Within r2SCAN meta-GGA, Sc4Se5S [C2/m] is found to have a root-mean-square displacement of Sc along one axis at 0 K of 0.049 Å, a root-mean-square displacement of Se along one axis at 0 K of 0.043 Å and a root-mean-square displacement of S along one axis at 0 K of 0.052 Å. An interstitial H atom in stannite Ag2CdGeSe4 (defect formation energy minimized over growth conditions) was studied in r²SCAN+rVV10 with HSE06 band edges, where its E_form at the VBM (q = +1) equals 0.78 eV, its E_form at the VBM (q = 0) equals 1.64 eV and its E_form at the VBM (q = -1) equals 2.66 eV. Fe3O2F4 [Pm] was studied in r²SCAN+U, where its ΔE_hull equals 40 meV per atom and its density equals 4.46 g/cm³. Within DFT (PBEsol), Ni6InSn2 [C2/m] is found to have a density of electronic states g(E) within roughly 0.2 eV on either side of the Fermi level of 0.714 states/eV per atom. Sr4IrPd [C2/c] was studied in r2SCAN meta-GGA, where its E_form equals -0.3 eV atom⁻¹. Li on Zn's site in La3ZnAlS7 [P63] was studied in r²SCAN with HSE06 band edges (remark: further charges may be stable), where its (+/-) defect level above the top of the valence band equals 0.41 eV and its (+/-) defect level below the bottom of the conduction band equals 2.90 eV. Within r2SCAN meta-GGA, ZrNbNiP [P21/m] is found to have an unscreened Drude ħω_p of 3.09 eV, a minimum unscreened ħω_p over polarizations of 2.18 eV, a lowest-energy plasmon of 19.16 eV, an absorptance averaged over the solar spectrum in the opaque limit of 47 %, a visible light transmittance of a 10 nm film of 23 % and a hyperbolic bandwidth of 0.00 eV. CaHfF6 [C2/m] was studied in DFT (PBEsol), where its lowest Γ-point phonon frequency excluding acoustic modes (imaginary reported as negative) equals 28.65 cm⁻¹, its orientationally averaged electronic relative permittivity εr,∞ equals 1.961 and its zero-frequency electronic refractive index (directional average) equals 1.401. Within r²SCAN+rVV10, Cs2AgAcCl6 [Fm-3m] is found to have a computed band gap Eg of 3.9 eV. Within TM, MoAlSb [I4mm] is found to have an average volume per atom of 17 Å3/atom. Within r²SCAN+rVV10, Ni2CoSe6 [C2/m] is found to have an average volume per atom of 19 Å3/atom. Measurements on Cs2GeSe3 (monoclinic) find a density of 4.248 g/cm³ (calculated from X-ray cell). Cs2GeSe3 [P21/c] was studied in r²SCAN+rVV10, where its density equals 4.19 g/cm³, its E_hull (compound itself excluded from the hull) equals 34 meV per atom and its E_coh per atom equals 3.32 eV atom⁻¹. Al substituting for Si at the PtSi(110)/Si(111) interface (0.65×10¹⁴ cm⁻²) was studied in r2SCAN meta-GGA (remark: an idealized interface; this method failed its lab check), where its energy of segregation from the silicon interior to the interface equals -1.92 eV, its energy of segregation to the interface from within PtSi equals 0.04 eV and its change in electron barrier height upon doping equals 0.03 eV. Ta on Mo's site in Cu2MoO4 [Fddd] was studied in the study of a defect (r²SCAN, against HSE06's band edges), where its defect formation enthalpy at mid-gap EF under the growth conditions most favourable to the defect equals 1.16 eV. Within r2SCAN meta-GGA, recoil-free γ-ray resonance absorption by ruthenium-99 in SrRuPdAs2 [I-4m2] is found to have a δIS (Ru, rel. to Ru metal) of -0.57 mm/s, a nuclear quadrupole coupling constant of ruthenium of -0.15 mm/s, a main component Vzz of the EFG tensor at Ru of -1.99 ×10²¹ V/m² and an asymmetry parameter η of the Ru EFG tensor of 0.00. Within r2SCAN meta-GGA, the 119Sn Mössbauer spectrum of Mg2SnGeN4 [Pmn21] is found to have an isomer shift at Sn nuclei (CaSnO3 or SnO2 standard) of 0.93 mm/s, a Mössbauer quadrupole splitting of tin of -0.35 mm/s, a main component Vzz of the EFG tensor at Sn of 4.16 ×10²¹ V/m² and an asymmetry parameter η of the Sn EFG tensor of 0.30. guanine (C5H5N5O) [P21/c] was studied in r²SCAN+rVV10 shifted to the HSE06 gap, where its optical absorption edge at 1 μm⁻¹ (direct transitions only) equals 3.92 eV, its computed excess of the optical onset over the energy gap equals 0.00 eV, its optical absorption edge at 10 μm⁻¹ (direct transitions only) equals 4.10 eV, its 589 nm absorption coefficient due to k-conserving transitions equals 0.00 per μm and its ideal solar conversion efficiency of a 0.5 micron thick PV cell without phonon-assisted absorption equals 0.1 %. Cs3Yb(SO4)3 [Cc] was studied in r2SCAN meta-GGA, where its occupation n_3p per S atom equals 1.2, its centroid of the occupied S 3p PDOS (E_VBM = 0) equals -5.93 eV, its occupation n_2p per O atom equals 4.9 and its centroid of the occupied O 2p PDOS (E_VBM = 0) equals -2.62 eV. Within r²SCAN+rVV10 with HSE06 band edges, Ni incorporated on the Ta sublattice in Ag3TaS4 [P-43m] (remark: further charges may be stable) is found to have a (+/0) defect level above the top of the valence band of 0.15 eV, a (+/0) defect level below the bottom of the conduction band of 2.62 eV, a (0/-) defect level above the top of the valence band of 1.03 eV, a (0/-) defect level below the bottom of the conduction band of 1.75 eV, a (-/2-) defect level above the top of the valence band of 1.94 eV and a (-/2-) defect level below the bottom of the conduction band of 0.84 eV. Within r2SCAN meta-GGA, CaLa2Cu [Cmcm] is found to have a main component Vzz of the EFG tensor at Ca of -1.78 ×10²¹ V/m², an asymmetry parameter η of the Ca EFG tensor of 0.87, a Ca quadrupolar coupling magnitude of 1.76 MHz, a max. NQR freq. (Ca) of 0.346 MHz, a main component Vzz of the EFG tensor at La of 4.97 ×10²¹ V/m² and an asymmetry parameter η of the La EFG tensor of 0.66. In the lab, Ba3Sn5 (Cmcm) shows a = 10.995, b = 8.987, c = 11.176 Å (on the paper's own axes). Ba3Sn5 [Cmcm] (biaxial ε∥ = +1%, (001) plane) was studied in r2SCAN meta-GGA, where its a-axis lattice constant equals 11.22 Å, its unit-cell parameter b equals 9.219 Å, its cell length c equals 11.17 Å, its density equals 5.783 g/cm³, its nearest-neighbor distance averaged over all atoms equals 3.220 Å and its minimum distance from Ba to its nearest neighbors equals 3.501 Å. Rb3K3CrBr8 [C2/m] was studied in HSE06 hybrid DFT, where its maximum absolute site-projected moment within Cr spheres equals 3.62 Bohr magnetons. Within r2SCAN meta-GGA, Sc6Si [P6_3/mmc] is found to have a site magnetic moment (max.) of 0.51 Bohr magnetons, a net magnetization of 0.34 T, an abs(P(EF)) of 28 % and a ferromagnetic stabilization energy relative to the lowest competing magnetic order of 9 meV per magnetic atom. Within DFT (PBEsol), TiCoIrAg [P4_222] is found to have an average volume per atom of 14 Å3/atom. Within r2SCAN meta-GGA, BaAg2O2 [I4_1/amd] is found to have a total magnetic moment per atom of 0.0 μB per atom. Within r2SCAN meta-GGA, Eu2W3O12 [C2/c] is found to have a compression modulus of 71 GPa. ordered BaTe0.75Se0.25 [Pmmm] was studied in r²SCAN with spin–orbit coupling, where its magnitude of the valence-band spin splitting equals 0.00 meV, its valence-band spin-splitting strength αv equals 0.00 eV Å, its magnitude of the conduction-band spin splitting equals 0.00 meV and its conduction-band spin-splitting coefficient α equals 0.00 eV Å. Within r2SCAN meta-GGA, orthorhombic CsPbBr3 [Pnma] (under uniaxial strain of -0.8% in the [010] direction) is found to have a lowest Γ-point phonon frequency excluding acoustic modes (imaginary reported as negative) of 19.14 cm⁻¹, an orientationally averaged electronic relative permittivity εr,∞ of 3.638 and a zero-frequency electronic refractive index (directional average) of 1.907. The Ca vacancy in γ-Ca2GeO4 (Wyckoff position 4a (0, 0, 0)) was studied in r²SCAN with HSE06 band edges (remark: further charges may be stable), where its unpaired electron count at charge +2 equals 0.00, its unpaired electron count at charge +1 equals 1, its unpaired electron count at charge -1 equals 1 and its unpaired electron count at charge -2 equals 0.00. ScPd3Al2 [P4/mmm] was studied in r2SCAN meta-GGA, where its wavelength of the dip in reflectivity equals 430 nm and its dip reflectivity R_dip equals 31 %. Within DFT (PBEsol), Ta2Ru3Al [P4/mmm] is found to have a ρ0λ within the basal plane of 8.704 10⁻¹⁶ Ω m², a ρ0λ along c of 60.91 10⁻¹⁶ Ω m², a νH of 0.343, an isotropic aggregate VP of 5.362 km/s, a vt (polycrystal) of 2.624 km/s and a Debye temperature derived from elastic moduli of 357.9 K. Ba4OCl6 [P6_3mc] was studied in r²SCAN+rVV10, where its compression modulus equals 35 GPa.